Researchers measured BiOF (P4/nmm, Z = 2, diffraction) and found that its cell volume V is 87.43 Å³, or 14.57 Å³ per atom.